Calculated properties

At the HSE06 level, monoclinic ordered MnSi0.5Ge0.5 (P21) (under biaxial strain of -1.6% in the (001) plane) shows a net magnetic moment μ of 1.15 μB/atom. Experimentally, unstrained MnSi0.5Ge0.5 (alloy, B20 cubic chiral, P213) has a saturation moment per atom of 0.5 μB (high-field magnetization).